Simulation summary

4H-zinc(II) sulfide (P6_3mc), (0001)-plane biaxial strain: +1.6% | rSCAN | calculated band gap 2.7 eV [expt.: unstrained ZnS (4H, P63mc): band gap = 3.85 eV]
Hf2FeNi (Fm-3m) | r2SCAN | net magnetic moment μ 0.4 Bohr magnetons per atom
tetragonal AsMnNTh (P4/nmm) | r²SCAN+rVV10 | net magnetic moment μ 0.0 Bohr magnetons per atom
VCr2GeB4 (Pmmm) | r2SCAN | highest magnetic moment on any atom 0.56 μ_B | J_s 0.00 T | abs(P(E_F)) 0.0 % | E(lowest non-FM order) − E(FM) -3 meV per magnetic atom
FeSi-type ruthenium monosilicide | LDA | frequency of the lowest Γ-point optical mode (negative values denote imaginary frequencies) 164.2 cm-1
rhombohedral CrCl3 (R-3), transition: Curie | r²SCAN+rVV10 fit to orders, mean field | Curie temperature T_C in the mean-field approximation (energy-mapping method) 50 K
trigonal C3NbSbTa4 (P-3m1) | r²SCAN+rVV10 | formation energy per atom -0.6 eV/atom
orthorhombic Al2CaO6Th (Pmc2_1) | r2SCAN | mean atomic volume 11 Å³/atom
HfPd2Zn (I4/mmm), (112) surface | RPBE | RPBE ΔE_ads(*O) -1.15 eV
rhombohedral AsBGaSb (R3m), (0001)-plane biaxial strain: +0.8% | PBEsol | unit cell dimension a 3.867 Å | c-axis length 19.00 Å | ρ 5.610 g/cm³ | mean nearest-neighbour (NN) spacing 2.228 Å | shortest Sb–X distance (X in the first shell) 2.347 Å | longest Sb–X distance (X = first-shell neighbor) 2.632 Å
rhombohedral F6Hg3O2Sb (R-3m) | r²SCAN+rVV10 | minimum plasma frequency over polarization directions 1.56 eV | solar absorptance α_s (flat surface) 71 % | plasmonic quality factor −ε_1/ε_2 at 633 nm 0.00 | reflectivity R(λ = 633 nm) 4 %
rhombohedral lead zirconium oxide (R3c) | r²SCAN+rVV10 | calculated min. direct gap 3.43 eV
monoclinic Br3I5Zr4 (Pm) | HSEsol | calculated min. direct gap 0.78 eV | ρ 5.60 g/cm³ | formation energy with respect to competing phases 29 meV per atom
cubic LiBr (lithium bromide) (F-43m) | PBE | mean atomic volume 26 Å³/atom [expt.: LiBr (Fm-3m): volume = 20.81 Å³/atom (diffraction)]
Li2Cr2Si2O11 (R3) | r2SCAN | ρ 2.39 g/cm³ | formation energy with respect to competing phases 20 meV per atom | crystal binding energy relative to isolated atoms 5.31 eV/atom
cubic KPd3Si (Pm-3m) | r²SCAN+rVV10 | formation energy per atom -0.1 eV/atom